Simulation summary

## Co2Al2Cu in R3m
PBEsol+DMFT results
electronic specific heat coefficient: 18.940 mJ/(mol K²)

## Heusler MgNi2Sb(110), film 6.5 angstroms in thickness
PBEsol+DMFT results
electronic specific heat coefficient: 11.980 mJ/(mol K²)

## YNiGe in P63/mmc
PBEsol+DMFT results
electronic specific heat coefficient: 6.120 mJ/(mol K²)

## B20 PtAl
r2SCAN results
energy above the ground-state hull: 0.0 meV per atom
cohesion energy: 5.75 eV per atom
density of states at the Fermi level: 0.14 per eV per atom
band-structure Sommerfeld coefficient γ_band: 0.68 mJ/(mol K²)
ρ_calc: 12.7 g/cm3
formation energy per atom including spin-orbit coupling: -1.079 eV per atom
measured: Sommerfeld coefficient 0.86 mJ/(mol K²) (roughly, at low temperatures, from the heat capacity, on a single crystal), density 12.8 g/cm³ (X-ray), formation enthalpy -199.9 kJ/mol (quoted from the de Boer and Pretorius compilations)

## NaFeP in P4/nmm, at 4.5 GPa
PBEsol+DMFT results
electronic specific heat coefficient: 3.624 mJ/(mol K²)

## LiErS2 in No. 166
harmonic phonons in HSE06 (as a correction to r2SCAN's) results
phonon entropy at 298 K calculated with the HSE06 hybrid functional: 122.8 J/(mol K)
isochoric phonon heat capacity at 298 K (harmonic, HSE06 hybrid functional): 92.4 J/(mol K)
upper edge divided by lower edge of the lowest-frequency gap in the HSE06 phonon spectrum (set to 1 without a gap): 1
highest zone-centre mode wavenumber from HSE06 neglecting LO/TO splitting: 292 cm-1
minimum phonon frequency ω_min from the HSE06 hybrid functional (negative if imaginary, otherwise 0): 0 cm-1
lowest HSE06 optical phonon frequency at Γ (negative if imaginary): 139 cm-1

## amorphous In0.62Sn0.38O1.69
r2SCAN+rVV10 results
remark: a learned potential made the glass
vibrational entropy at 300 K: 2.56 k_B per atom
zero-point energy (ZPE): 63.6 meV per atom

## InGaF6 in R-3
PBEsol results
direction-averaged optical dielectric constant: 2.353
direction-averaged CLTE at 300 K: 22.98 ×10⁻⁶ K⁻¹
linear thermal expansivity normal to the c-axis at 300 K: 35.41 ×10⁻⁶ K⁻¹
Grüneisen parameter at 300 K: 0.556
molar heat capacity at constant pressure and 300 K: 169.84 J/(mol K)
standard entropy at 298.15 K: 196.08 J/(mol K)

## BaAgBi in P63/mmc
r2SCAN+rVV10 results
heat capacity at constant volume (50 K): 49.5 J/(mol K)
heat capacity at constant volume (100 K): 66.6 J/(mol K)
heat capacity at constant volume (200 K): 72.6 J/(mol K)
heat capacity at constant volume (298 K): 73.8 J/(mol K)
heat capacity at constant volume (600 K): 74.7 J/(mol K)
heat capacity at constant volume (1000 K): 74.7 J/(mol K)

## Ni7GaSi2 in No. 139
r2SCAN results
energy above the ground-state hull: 86 meV per atom
cohesion energy: 4.83 eV per atom
density of states at the Fermi level: 0.34 per eV per atom
band-structure Sommerfeld coefficient γ_band: 8.1 mJ/(mol K²)
ρ_calc: 7.63 g/cm3

## Sc2AuAl3 in No. 25
r2SCAN results
energy above the ground-state hull: 43 meV per atom
cohesion energy: 4.34 eV per atom
density of states at the Fermi level: 0.56 per eV per atom
band-structure Sommerfeld coefficient γ_band: 7.92 mJ/(mol K²)
ρ_calc: 5.53 g/cm3
formation energy per atom including spin-orbit coupling: -0.647 eV per atom

## La6AsSe3S2 in C2/m
r2SCAN+rVV10 results
energy above the ground-state hull: 6 meV per atom
cohesion energy: 5.84 eV per atom
density of states at the Fermi level: 0.50 per eV per atom
band-structure Sommerfeld coefficient γ_band: 14.3 mJ/(mol K²)
ρ_calc: 6.11 g/cm3

## V4GaGe in No. 123
PBEsol+DMFT results
electronic specific heat coefficient: 14.826 mJ/(mol K²)

## PtZn4Co4 in No. 8
PBEsol+DMFT results
electronic specific heat coefficient: 92.88 mJ/(mol K²)

## AgSnSi2Te6 in No. 15
r2SCAN+rVV10 results
energy above the ground-state hull: 103 meV per atom
cohesion energy: 3.16 eV per atom
density of states at the Fermi level: 0.43 per eV per atom
band-structure Sommerfeld coefficient γ_band: 10.1 mJ/(mol K²)
ρ_calc: 5.56 g/cm3
formation energy per atom including spin-orbit coupling: -0.025 eV per atom

## open-framework Si (Si24)
PET-OMAD-S (machine-learned potential) results
lowest Γ-point phonon frequency excluding acoustic modes (imaginary reported as negative): 55.31 cm-1
direction-averaged CLTE at 300 K: 1.159 ×10⁻⁶ K⁻¹
Grüneisen parameter at 300 K: 0.173
heat capacity at constant pressure at 300 K: 2.427 k_B per atom
standard entropy at 298.15 K: 2.557 k_B per atom
measured: Si (Fd-3m): linear thermal expansion coefficient 2.6 10⁻⁶/K (300 K), Grüneisen parameter 0.44 (298 K, heat capacity taken from Debye model, expansion and bulk modulus), heat capacity 20 J/(mol K) (at STP), standard entropy 18.8 J/(mol K) (298.15 K, evaluated compilation)

## TaP in No. 194
a learned potential, harmonic, on a structure that the potential relaxed and DFT didn't results
MLIP ratio of the top to the bottom of the first phonon gap (1 if gapless): 1.68
zero-point vibrational energy (ZPVE) from a machine-learning interatomic potential: 45.9 meV per atom
S_vib (298 K, MLIP): 51.6 J/(mol K)

## CsMoTeO6 in P312, (11-20) surface, 5.4 Å film
PBEsol+DMFT results
electronic specific heat coefficient: 8.379 mJ/(mol K²)

## Sr3Ag in Cmcm
r2SCAN results
energy above the ground-state hull: 6 meV per atom
cohesion energy: 2.21 eV per atom
density of states at the Fermi level: 1.03 per eV per atom
band-structure Sommerfeld coefficient γ_band: 9.72 mJ/(mol K²)
ρ_calc: 3.56 g/cm3

## Zr6CrTe2 in P-62m
r2SCAN results
energy above the ground-state hull: 25 meV per atom
cohesion energy: 5.17 eV per atom
density of states at the Fermi level: 0.67 per eV per atom
band-structure Sommerfeld coefficient γ_band: 14.31 mJ/(mol K²)
ρ_calc: 7.23 g/cm3
formation energy per atom including spin-orbit coupling: -0.483 eV per atom

## Bi2CuO4 in No. 139
PBEsol+DMFT results
electronic specific heat coefficient: 4.795 mJ/(mol K²)

## two-layer pseudowollastonite (CaSiO3)
r2SCAN, quasi-harmonic to first order, at constant pressure, with the electrons' part, if any results
heat capacity at constant pressure at 300 K (r2SCAN): 87.5 J/(mol K)
measured: heat capacity 87.92 J/(mol K) (pseudowollastonite, 298 K)

## Mg2Ir2Zn in No. 71
r2SCAN results
energy above the ground-state hull: 75 meV per atom
cohesion energy: 4.14 eV per atom
density of states at the Fermi level: 0.45 per eV per atom
band-structure Sommerfeld coefficient γ_band: 5.25 mJ/(mol K²)
ρ_calc: 9.80 g/cm3
formation energy per atom including spin-orbit coupling: -0.315 eV per atom

## ZrNiSb in Pnma
PBEsol+DMFT at 600 K with a fixed double counting results
spectral weight on magnetic ions normalised to the total at the poorer edge of the DMFT energy gap, assigned 0 if there is no gap or a broad band sets it: 0.00 %
electronic heat capacity coefficient by DMFT: 3.99 mJ/(mol K²)

## CoAl3(11-20) in No. 164, film 8.4 angstroms in thickness
PBEsol+DMFT results
electronic specific heat coefficient: 16.616 mJ/(mol K²)

## LaPb2Bi2 in No. 63
r2SCAN+rVV10, harmonic results
first phonon band gap edge ratio from r2SCAN (upper/lower, 1 when there is no gap): 1
zero-point energy (r2SCAN): 11.9 meV per atom
DFT (r2SCAN) vibrational entropy at T = 298 K: 282.5 J/(mol K)

## elpasolite Cs2NaBiF6
r2SCAN results
S_vib(50 K): 63 J/(mol K)
S_vib(100 K): 158 J/(mol K)
S_vib(200 K): 294 J/(mol K)
S_vib(298 K): 384 J/(mol K)
S_vib(600 K): 552 J/(mol K)
S_vib(1000 K): 678 J/(mol K)

## Zr6Cu5Al in No. 71
r2SCAN results
energy above the ground-state hull: 75 meV per atom
cohesion energy: 4.93 eV per atom
density of states at the Fermi level: 0.71 per eV per atom
band-structure Sommerfeld coefficient γ_band: 20.0 mJ/(mol K²)
ρ_calc: 6.97 g/cm3

## Cu2AuZn8 in No. 44
r2SCAN results
energy above the ground-state hull: 53 meV per atom
cohesion energy: 2.17 eV per atom
density of states at the Fermi level: 0.22 per eV per atom
band-structure Sommerfeld coefficient γ_band: 5.8 mJ/(mol K²)
ρ_calc: 9.06 g/cm3
formation energy per atom including spin-orbit coupling: -0.082 eV per atom

## CaY2ZrN4 in No. 10
r2SCAN results
energy above the ground-state hull: 80 meV per atom
cohesion energy: 6.18 eV per atom
density of states at the Fermi level: 0.011 per eV per atom
band-structure Sommerfeld coefficient γ_band: 0.24 mJ/(mol K²)
ρ_calc: 5.46 g/cm3

## Ca2Ni3GaSi4 in No. 115
r2SCAN results
energy above the ground-state hull: 21 meV per atom
cohesion energy: 4.54 eV per atom
density of states at the Fermi level: 0.38 per eV per atom
band-structure Sommerfeld coefficient γ_band: 9.0 mJ/(mol K²)
ρ_calc: 4.69 g/cm3

## YSc2Ga2 in No. 127
r2SCAN results
energy above the ground-state hull: 120 meV per atom
cohesion energy: 4.11 eV per atom
density of states at the Fermi level: 0.43 per eV per atom
band-structure Sommerfeld coefficient γ_band: 5.00 mJ/(mol K²)
ρ_calc: 4.80 g/cm3